compound  symmetry  system  method  result  experiment
tetragonal Mn2Co  I4/mmm, no. 139  -  r²SCAN  electric field gradient (EFG) Vzz at manganese nuclei -0.90 ×10²¹ V/m²; quadrupole asymmetry parameter for manganese 0.01; abs(CQ) for Mn 7.21 MHz; highest zero-field quadrupole resonance frequency of the Mn nuclei 2.16 MHz; electric field gradient (EFG) Vzz at cobalt nuclei 1.59 ×10²¹ V/m²; quadrupole asymmetry parameter for cobalt 0.00  -
Cs2Cu3VF12  Cm  -  r2SCAN+U  hull distance 0.0 meV/atom; ρ_calc 4.30 g cm⁻³  -
TaNb2Mo2  I4/mmm  -  r²SCAN  ρ_calc 10.97 g cm⁻³; energy relative to the most stable decomposition products -6 meV/atom; cohesive energy (E_coh) 6.56 eV/atom; density of states at the Fermi energy 0.68 per eV per atom  -
LiMn3S4F2  P-3m1  +2% uniaxial strain along [11-20]  rVV10  lowest q = 0 optical phonon frequency ν_opt (minus sign if imaginary) 28.58 cm^-1  -
triclinic C12H25NO5  P1, no. 1  -  r2SCAN+rVV10 shifted to the HSE06 gap  refractive index at 589 nm at 24° to the c axis 1.54; 589 nm refractive index along an indicatrix axis inclined at 7° to b 1.58; 589 nm refractive index along an indicatrix axis inclined at 26° to a 1.61  -
VRu2Zn  P4/mmm  -1% uniaxial strain along [110]  r²SCAN  lowest q = 0 optical phonon frequency ν_opt (minus sign if imaginary) 77.54 cm^-1  -
trigonal NbGa3B2  P3m1, no. 156  -  r²SCAN  formation energy per atom -0.3 eV/atom  -
K2CuNbS4  Fddd  (010) surface, ending in 2 S over K2CuNb  r2SCAN+rVV10  height of occupied surface states above the valence-band maximum (VBM) 0.62 eV; isotropic part of the surface stress tensor (positive for tension) -0.2 N/m  -
cubic TaVWMo  F-43m, no. 216  -  r²SCAN  real part of the dielectric function at 633 nm 1.1; imaginary part of the dielectric function at 633 nm 27  -
orthorhombic MgCoCrS4  Imma, no. 74  -  r²SCAN  hull distance 62 meV/atom; cohesive energy (E_coh) 4.09 eV/atom; ρ_calc 3.53 g cm⁻³  -
monoclinic PtAu3In2  C2/m, no. 12  -  r²SCAN  ħω_p 5.69 eV; RMS Fermi velocity 8.81 ×10⁵ m/s; ρλ 14.4 ×10⁻¹⁶ Ω m²; minimum plasma energy ħω_p 5.34 eV; ħω_p (max) 6.14 eV; resistivity × MFP along the best axis 12.7 ×10⁻¹⁶ Ω m²  -
V3Sb  Cmcm  -  PET-OMAD-S (machine-learned potential)  average volume per atom 15 Å^3/atom  V3Sb (Pm-3n): volume = 15.07 Å³/atom (diffraction)